europium iridium boride EuIr₂B₂ (#70); r²SCAN; atomic volume 15.0 A^3/atom; vs observed: volume 14.99 Å³/atom (diffraction)
Sc-Pd-Co-In compound ScPdCoIn (#216); GAM; atomic volume 17.2 A^3/atom
actinium nickel iodide Ac₂Ni₂I (#187); r²SCAN+rVV10; atomic volume 28.0 A^3/atom
Sc4Pd5Cu (P4/mmm); r²SCAN; atomic volume 16.9 A^3/atom
half-Heusler LiCdSb; LDA; atomic volume 23.1 A^3/atom
Li₇Be₄Mo₉Si₁₄N₃₆ (#8); r²SCAN+rVV10; atomic volume 9.4 A^3/atom
silver scandium molybdenum oxide AgScMoO₅ (#64); r²SCAN; atomic volume 16.6 A^3/atom
La2NiCu (Amm2); HSE06; atomic volume 24.6 A^3/atom
V-W-Fe compound VWFe (#129); GGA-PBEsol; atomic volume 13.2 A^3/atom
Cs₂RuCl₅F (#107); r²SCAN+rVV10; atomic volume 28.1 A^3/atom
rock-salt VC (Fm-3m); HSE06; atomic volume 8.7 A^3/atom; vs observed: volume 9.14 Å³/atom (diffraction)
Nb3MoRu2 (P4/mmm), +0.75% uniaxial strain along [001]; GGA-PBEsol; atomic volume 15.8 A^3/atom
SnGe₂C (#160), at 6 GPa; PET-OMat-S (machine-learned potential); atomic volume 18.7 A^3/atom
GaSnTe (R-3m); rVV10; atomic volume 33.8 A^3/atom
Ti₂CoNiRh₂Al₂ (#115); r²SCAN; atomic volume 13.3 A^3/atom
Sn₂Ge₂SeSTe₂ (#6), at 3 GPa; GGA-PBEsol; atomic volume 24.2 A^3/atom
barium tantalum carbide BaTa₄C₆ (#123); GGA-PBEsol; atomic volume 14.8 A^3/atom
Ba3InP3 (Pnma); r²SCAN+rVV10; atomic volume 31.2 A^3/atom
(NO)(SO₃Cl) (#14); r²SCAN+rVV10; atomic volume 15.1 A^3/atom
FeAlGa (Fdd2); LDA; atomic volume 12.3 A^3/atom
Nb-Be compound NbBe₃ (#166); r²SCAN; atomic volume 10.5 A^3/atom
cobalt vanadium sulfide CoVS₃ (#11); r²SCAN; atomic volume 15.1 A^3/atom
yttrium indium iodide YInI₆ (#5); r²SCAN+rVV10; atomic volume 41.0 A^3/atom
silver zinc aluminum oxide AgZn₂AlO₄ (#121); r²SCAN; atomic volume 12.1 A^3/atom
Ba2V2Se2OF2 (I4/mmm), +0.75% uniaxial strain along [100]; r²SCAN (remark: not the ground state); atomic volume 19.4 A^3/atom
nickel chromate (#63); r²SCAN; atomic volume 11.3 A^3/atom; vs observed: volume 11.57 Å³/atom (diffraction)
Ag2BiCl5 (C2/c); r²SCAN+rVV10; atomic volume 25.7 A^3/atom
Ti-Ni-Bi compound Ti₂Ni₃Bi₃ (#129); r²SCAN+rVV10; atomic volume 20.1 A^3/atom
Ra2ZnReO6 (Fm-3m); r²SCAN; atomic volume 13.9 A^3/atom
NaInSe2 (R-3m); r²SCAN+rVV10; atomic volume 23.7 A^3/atom; vs observed: volume 23.79 Å³/atom (diffraction)
calcium gold nickel germanide CaAuNiGe₂ (#119); GGA-PBEsol; atomic volume 18.1 A^3/atom
TiNb2Si6 (C222); HSE03; atomic volume 14.3 A^3/atom